| compound | symmetry | system | experiment | functional | remark | result |
|---|---|---|---|---|---|---|
| Cl | Cmce | at 8 GPa | Cl (Cmce) at ambient pressure: highest zone-centre phonon = 540 cm⁻¹ (15 K, Raman spectroscopy) | r2SCAN+D3(BJ) | without LO-TO splitting | top optical phonon 487 cm⁻¹ |
| AuBSe2 | I-42d | - | - | MVS | - | mean electron mass 0.16 electron masses |
| SrZrSiO5 | C2/c | electrons | - | HSE06+SOC | - | highest power factor over relaxation time (with a coefficient of at least 100 microvolt per K, 300 K) 5.1 ×10¹⁰ W/(m K² s) |
| Cd₄OTe₃ | No. 156 | - | - | DFT (r2SCAN) | - | density 5.828 g/cm³; mean distance to the nearest neighbour 2.598 Å; lattice constant a 4.425 Å; lattice constant c 14.26 Å; mean distance from the O site to its 4 nearest neighbours 2.467 Å |
| K2HgNpS4 | P2/m | - | - | r2SCAN+rVV10 | - | mean electron mass 7.80 electron masses |
| Ni₅SiSb | No. 123 | - | - | DFT (r2SCAN) | - | elastic constant (C11) 281 GPa; elastic constant (C12) 135 GPa; elastic constant (C13) 150 GPa; elastic constant (C33) 268 GPa; elastic constant (C44) 79.9 GPa; elastic constant (C66) 82.7 GPa |
| Ba₃Fe₂TiO₈ | No. 40 | - | - | r2SCAN+U shifted to the HSE06 gap | - | onset of direct absorption at 1 per μm 3.34 eV; theoretical onset above band gap 0.28 eV; onset of direct absorption at 10 per μm 3.63 eV; direct absorption at 589 nm 0.00 per μm; efficiency of an ideal solar cell 0.5 μm thick by direct absorption 2.0 % |
| Na₃AlP₃O₉N | No. 198 | - | - | DFT (r2SCAN) | - | electrons per atom (filled shells, Al 3p) 0.7; band centre from the valence band top (filled shells, Al 3p) -5.56 eV; electrons per atom (filled shells, P 3p) 1.2; band centre from the valence band top (filled shells, P 3p) -5.27 eV; electrons per atom (filled shells, O 2p) 5.1; band centre from the valence band top (filled shells, O 2p) -2.66 eV |